DFT results

- Sr2TaMoO6 in Fm-3m: r²SCAN+U mean Bader charge on strontium atoms 1.65 e, mean Bader charge on tantalum atoms 2.96 e, mean Bader charge on molybdenum atoms 2.01 e, mean Bader charge on oxygen atoms -1.38 e
- ZrCoRhSn in F-43m: r²SCAN mean Bader charge on zirconium atoms 1.56 e, mean Bader charge on cobalt atoms -0.31 e, mean Bader charge on rhodium atoms -1.29 e, mean Bader charge on tin atoms 0.03 e
- weissbergite (thallium antimony sulfide) in P-1: r²SCAN+rVV10 shifted to the HSE06 gap refractive index n (λ → ∞) 3.06, high-frequency dielectric constant ε_∞ 9.35, n(589 nm) 3.68, Δn (long-wavelength limit) 0.488, optical birefringence at 589 nm 0.795, absorption threshold for vertical transitions at α = 1 μm⁻¹ 2.08 eV [experiment: electronic permittivity 10.732 (300 K, refractive index dispersion)]
- tetragonal LiCdPS4 in I-4: r²SCAN + spin-orbit coupling spin-splitting energy ΔE (VB) 0.00 meV, spin-splitting energy ΔE (CB) 0.00 meV
- chalcopyrite magnesium silicon phosphide: HSE calculated smallest direct gap 2.003 eV, harmonic mean of the directional hole effective masses 0.355 mₑ [experiment: band gap 2.34 eV (chalcopyrite, UV-vis-NIR transmittance)]
- rhombohedral Sb2TeSe2 in R3m, Vac_{Se} center, site at 0 0 0.83, multiplicity 3, Wyckoff letter a: r²SCAN+rVV10 with HSE06 band edges (remark: further charges may be stable) (2+/0) thermodynamic transition level above the valence band edge 0.48 eV, (2+/0) thermodynamic transition level below the conduction band edge 0.16 eV
- BaMg4Sn3 in P4/mmm: r²SCAN (remark: metallic, and in good metals electrons carry most of the heat) bulk-to-shear modulus ratio 1.34, longitudinal wave velocity 4.44 km/s, transverse wave speed c_T 2.72 km/s, Debye sound velocity v_D 3.00 km/s, Debye temperature 294 K, minimum lattice thermal conductivity 0.59 W m-1 K-1
- tetragonal Cu2BeGeS4 in I-42m: r²SCAN directionally averaged linear thermal expansion coefficient α_L at 100 K 3.8 10⁻⁶/K, directionally averaged linear thermal expansion coefficient α_L at 200 K 7.9 10⁻⁶/K, directionally averaged linear thermal expansion coefficient α_L at 300 K 9.6 10⁻⁶/K, directionally averaged linear thermal expansion coefficient α_L at 400 K 10.4 10⁻⁶/K, directionally averaged linear thermal expansion coefficient α_L at 500 K 10.8 10⁻⁶/K, directionally averaged linear thermal expansion coefficient α_L at 700 K 11.2 10⁻⁶/K